Simulation summary

[MN15-L] MgZrIrCo in F-43m, +3% biaxial strain in the (110) plane, other dimensions held: calculated E_gap = 0.00 eV
[r2SCAN] hexagonal Sc3Ru2In3 in #189: Sc–Ru nearest-neighbor distance = 2.77 Å, Ru–In nearest-neighbor distance = 2.89 Å
[HSE06] tetragonal Pt4GaSn in #123: lowest optical phonon frequency at Γ (imaginary shown as negative) = 81.04 1/cm
[PET-OMat-S (machine-learned potential)] trigonal Rh2In3 in #164, -2.4% uniaxial strain along [0001]: lowest optical phonon frequency at Γ (imaginary shown as negative) = 101.6 1/cm
[r2SCAN+rVV10] trigonal Ba2Pd12Bi7 in #147: net magnetization = 0.00 μB per atom
[r2SCAN] V6NiSb in Pm-3: imaginary part of the interband dielectric function at 0.5 eV = 74, imaginary part of the interband dielectric function at 0.75 eV = 64, imaginary part of the interband dielectric function at 1 eV = 49, imaginary part of the interband dielectric function at 1.25 eV = 60, imaginary part of the interband dielectric function at 1.5 eV = 59, imaginary part of the interband dielectric function at 2 eV = 29
[r2SCAN+rVV10] Rb2AuCdO in P21/m: atomic volume = 27.1 A^3/atom
[DD-r2SCANH with spin-orbit coupling] cubic Zr3SnO8 in #215: difference between the lowest direct and fundamental band gaps (E_dir − E_g) in DD-r2SCANH = 0.05 eV
[r2SCAN+rVV10] triclinic TeSe3O in #1: elastic stiffness constant C24 = -4.9 GPa, elastic stiffness constant C25 = -1.1 GPa, elastic stiffness constant C26 = -1.4 GPa, elastic stiffness constant C34 = 2.5 GPa, elastic stiffness constant C35 = -1.2 GPa, elastic stiffness constant C36 = -0.1 GPa
[r2SCAN] Sr6CrRu2O12 in C2/m, 99Ru Mössbauer spectrum: Ru isomer shift relative to Ru metal = -0.14 mm/s
[r2SCAN + spin-orbit coupling] Cu2HgSiTe2S2 in C2, holes (remark: The undoped crystal's own electrons and holes change the coefficient by 10 μV/K or more up to 10¹⁸ per cm³ at 600 K and up to 10¹⁹ at 900 K, and the second set's often at heavier doping and lower temperature too. Those values, of which some even have their sign reversed, hang on the gap, and on giving electrons and holes the same relaxation time. r2SCAN usually makes a gap too narrow. HSE06 gives these bands a gap of 0.96 eV): S (300 K, doping 1e+18 cm⁻³) = 393 uV/K, S (300 K, doping 1e+19 cm⁻³) = 211 uV/K, S (300 K, doping 1e+20 cm⁻³) = 96 uV/K, S (300 K, doping 1e+21 cm⁻³) = 72 uV/K
[r2SCAN] hexagonal GdAuSn in #186, (10-10)-oriented surface, top layer AuSn, then 2 Gd: m_loc of the uppermost Gd sites = 7.16 μ_B
[r2SCANh] monoclinic Sr2SiS4 in #4: calculated E_gap = 4.14 eV; vs observed: Sr2SiS4 (monoclinic P21/m): band gap 4.35 eV (powder, diffuse reflectance)
[r2SCAN+rVV10] tetragonal RaFe2Se4 in #87, at 600 K: third-order force as a percentage of the second-order force for classical thermal displacements = 28, percentage of the inverse lifetime of heat-carrying phonons due to four-phonon collisions = 29, percentage contribution of tunneling to thermal conductivity = 16
[PBEsol+DMFT at 600 K, paramagnetic] monoclinic dilithium cuprate (Li2CuO2) in #12, double counting: following, bands: pbesol, kelvin: 600: largest long-lived local moment along one axis in paramagnetic DMFT = 0.86 μ_B, maximum instantaneous local moment along a single axis (DMFT) = 0.94 μ_B
[r2SCAN] tetragonal FeCo3 in #123: reflectivity at 450 nm = 56 %, reflectivity at 550 nm = 62 %, reflectivity at 633 nm = 64 %, reflectivity at 650 nm = 64 %
[r2SCAN with the coupling to phonons] tetragonal In4As3S in #121: electronic specific heat coefficient γ calculated with r2SCAN = 6.85 mJ/(mol K²)
[r2SCAN] orthorhombic Y2CoPt in #38: net magnetization = 0.00 μB per atom
[PBEsol] Rb2VCl3F in Immm, +2.4% uniaxial strain along [001] (remark: not the ground state): lowest optical phonon frequency at Γ (imaginary shown as negative) = 46.26 1/cm
[r2SCAN+U] tetragonal Cs4NaNp3O12 in #139: V_zz(Cs) = 7.18 ×10²¹ V/m², EFG asymmetry parameter η at the Cs site = 0.13, magnitude of the Cs quadrupole coupling constant = 0.595 MHz, highest-frequency Cs NQR line = 0.127 MHz, V_zz(Na) = -0.049 ×10²¹ V/m², EFG asymmetry parameter η at the Na site = 0.00
[r2SCAN] monoclinic BaEr4Si5O17 in #11: heat of formation = -3.50 eV per atom
[HSE06 with r2SCAN's spin-orbit shift] vertical YOI/MgPSe3 heterostructure of monolayers: calculated bandgap of the bottom layer = 3.04 eV, calculated bandgap of the top layer = 4.44 eV
[PBEsol] trigonal MgZnS2 in #156, 3 + 3 superlattice: bulk modulus = 67 GPa
[r2SCAN] trigonal Sc3CSbN in #164: imaginary part of the interband dielectric function at 0.5 eV = 23, imaginary part of the interband dielectric function at 0.75 eV = 29, imaginary part of the interband dielectric function at 1 eV = 33, imaginary part of the interband dielectric function at 1.25 eV = 27, imaginary part of the interband dielectric function at 1.5 eV = 16, imaginary part of the interband dielectric function at 2 eV = 14
[PET-OMAD-S (machine-learned potential)] cubic In4AsP3 in #221: bulk modulus = 77 GPa
[r2SCAN] trigonal Mg2Ti in #164 (remark: metallic, and in good metals electrons carry most of the heat): B/G = 1.95, compressional wave velocity = 6.08 km s⁻¹, shear wave velocity = 3.35 km s⁻¹, average acoustic velocity = 3.74 km s⁻¹, Debye characteristic temperature = 407 K, minimum lattice contribution to the thermal conductivity = 0.95 W/mK
[r2SCAN+D4] triclinic Zn2CdAl2Se6 in #1 (remark: doubtful: it includes the strain energy of another functional's geometry): enthalpy of mixing ΔH_mix from the R3 end members Zn3Al2Se6 and Cd3Al2Se6 = 1.363 meV per atom
[r2SCAN] CaScGa3 in Cmcm: magnitude of the Sc quadrupole coupling constant = 8.94 MHz, highest-frequency Sc NQR line = 1.91 MHz
[r2SCAN] monoclinic Li5SbO5 in #12: electron–LO-phonon coupling constant α_e = 2.38, electron polaron binding energy E_p = 191 meV, effective mass of the electron polaron = 0.89 m0, Fröhlich polaron coupling constant for holes = 4.55, polaron binding energy E_p (holes) = 378 meV, effective longitudinal optical phonon frequency = 77 meV
[r2SCAN] monoclinic Ca2CdTeO6 in #14: elastic stiffness constant C44 = 72.0 GPa, elastic stiffness constant C55 = 56.4 GPa, elastic stiffness constant C66 = 50.7 GPa, elastic stiffness constant C15 = -0.1 GPa, elastic stiffness constant C25 = -8.7 GPa, elastic stiffness constant C35 = 14.8 GPa
[r2SCAN+U] monoclinic SrPbCu4O4 in #14, temperature: 300: r²SCAN+U Boltzmann transport lattice thermal conductivity κ_lat along [001] at 300 K = 1.37 W/mK
[r2SCAN+rVV10] triclinic C7H12Cl2O in #2: hole effective mass along a direction 25° from [1−1−1] = 23 m0